How well do first-principles methods describe bismite (Bi2O3)?

Volume. Calculations give 17.33 Å³/atom with GGA-PBE, 16.76 Å³/atom with optB88-vdW, 16.51 Å³/atom with optB86b-vdW, 16.67 Å³/atom with r²SCANh, 17.05 Å³/atom with HSE06 hybrid DFT, 17.12 Å³/atom with PET-OMat-S (machine-learned potential), 16.7 Å³/atom with r2SCAN meta-GGA, 15.91 Å³/atom with HSE06+D3, 16.5 Å³/atom with PBE+D3, 16.23 Å³/atom with GGA-PBEsol, 17.12 Å³/atom with PET-OMat (a learned potential that was trained on PBE), at its own relaxed structure and not DFT's, 17.74 Å³/atom with LAK, 17.02 Å³/atom with PBE0 and 15.68 Å³/atom with DFT-LDA. Measurements give 16.47 Å³/atom (diffraction) and 16.51 Å³/atom (diffraction).

Heat capacity at 300 K. Calculations give 108 J/(K mol Bi2O3) with r²SCAN, quasi-harmonic to first order, at constant pressure, with the electrons' part, if any and 108 J/(K mol Bi2O3) with r²SCAN+rVV10, quasi-harmonic to first order, at constant pressure, with the electrons' part, if any. Experiment gives 113.5 J/(mol K) (heat capacity, monoclinic, 298 K) and 27.2 cal/(mol K) (heat capacity, 298 K).

Thermal expansion at 300 K. Calculations give 9.5 10⁻⁶/K with r²SCAN+rVV10, quasi-harmonic to first order, 10.4 10⁻⁶/K with r²SCAN+rVV10, 9.3 10⁻⁶/K with r²SCAN, quasi-harmonic to first order and 10.4 10⁻⁶/K with r2SCAN meta-GGA. In the lab it is 11 10⁻⁶/K (powder, 295 to 1003 K, high-temperature X-ray diffraction) and 14 10⁻⁶/K (α, 298 to 1003 K, mean over a temperature range).